DFT results

Ag2Bi2O4Se2Zr (space group I4/mmm) (biaxially strained by -0.75% in the (001) plane) was studied in HSE06, where its computed smallest valence-to-conduction band gap at the same k-point equals 1.967 eV and its median optical transition energy E_med equals 5.031 eV. Within HSE06, GeMgN2 (space group R-3m) (biaxially strained by -1.5% in the (10-10) plane) is found to have a computed smallest valence-to-conduction band gap at the same k-point of 4.443 eV. Experimentally, GeMgN2 (Pna21) has a band gap of 4.28 eV (film, optical transmittance). Within r2SCAN, C2SiZr (space group Pmn21) (keeping the TiSiC2 lattice) is found to have a computed smallest valence-to-conduction band gap at the same k-point of 0.705 eV. epsilon-In2S3 (under +3% shear between [0001] and [1-100]) was studied in evGW0@r²SCAN, where its computed smallest valence-to-conduction band gap at the same k-point equals 1.726 eV. In experiments on unstrained In2S3 (β, I41/amd), the smallest direct gap is 2.0 eV (300 K, optical). Within DD-r²SCANH, thiourea (CH4N2S) phase VI (space group Pnma) (at 2 GPa) is found to have a computed smallest valence-to-conduction band gap at the same k-point of 5.658 eV. Within PBE0-1/3, barium lead telluride (Ba2PbTe3) (space group P-3m1) (biaxially strained by -2% in the (0001) plane) is found to have a computed smallest valence-to-conduction band gap at the same k-point of 3.533 eV. scandium indium aluminum nitride (ScIn3AlN5) (space group R3m) (+1% uniaxial strain parallel to [1-100]) was studied in HSE06, where its computed smallest valence-to-conduction band gap at the same k-point equals 1.453 eV, its E_strain equals 0.753 meV per atom and its applied uniaxial stress (σ > 0 for tension) equals 1.709 GPa. Within DD-RSH-CAM, KHF2 (space group R-3m) is found to have a computed smallest valence-to-conduction band gap at the same k-point of 13.93 eV.